r2SCAN+rVV10 gives NaOsH2Br8 (space group C2/m, no. 12) a volume of 26.6 Å³ per atom.

r²SCAN gives ordered Ta0.5Nb2.5Rh (space group P-4m2, no. 115) a states at Fermi level with spin-orbit coupling of 0.53 per eV per atom and a cohesive energy with spin-orbit coupling of 6.55 eV/atom.

r²SCAN gives Pb4GaSb3O13 (space group R3m, no. 160) a distance to the next valence band of 0.00 eV.

r²SCAN predicts that CaEu2(BO3)2 (space group C2/m, no. 12) has an effective density of valence states at 300 K of 1.3e+21 per cm³ and a distance to the next valence band of its spin of 0.00 eV.

r2SCAN+rVV10 gives Au(111) (Fm-3m) grown on Se(10-10) (P3121) a shortest distance across of 2.59 Å and an interface dipole of 0.843 eV.

r2SCAN shifted to the HSE06 gap gives Eu2GeMoO8 (space group I-4) an onset of direct absorption at 1 per μm of 3.10 eV, a theoretical onset above band gap of 0.03 eV, an onset of direct absorption at 10 per μm of 3.23 eV, a direct absorption at 589 nm of 0.00 per μm and an efficiency of an ideal solar cell 0.5 μm thick by direct absorption of 3.5 %.

r²SCAN gives Sc2CoPd (space group Fm-3m, no. 225) a mean Bader charge (Sc) of 1.53 e, a mean Bader charge (Co) of -1.19 e and a mean Bader charge (Pd) of -1.87 e.

GGA-PBEsol predicts that zircon-type BTaO4 (remark: doubtful) has a lattice thermal conductivity along the c axis at 300 K of 53.97 W/(m K).

Experimentally, ZnCN2 (I-42d) has a volume of 13.16 Å³/atom (293 K, diffraction). LDA predicts that zinc cyanamide (ZnCN2) (space group I-42d, no. 122) has a volume of 12.5 Å³ per atom.

r²SCAN predicts that Hf4C3As (space group P63/mmc) has an interband ε2 (3 eV) of 12 and an interband ε2 (5 eV) of 9.4.

PET-OMat-S (machine-learned potential) gives Ba2IrAuIn4 (space group Amm2) a formation energy of -0.45 eV per atom.

PBEsol+DMFT at 600 K with U = 12 eV, paramagnetic gives FeAlTiO5 (space group Cmc21, no. 36) (u: 12.0, double counting: following, bands: pbesol, kelvin: 600) a paramagnet's gap by DMFT of 2.28 eV, a paramagnet's largest lasting local moment along one axis by DMFT of 4.79 μB and a largest instantaneous local moment along one axis by DMFT of 4.81 μB.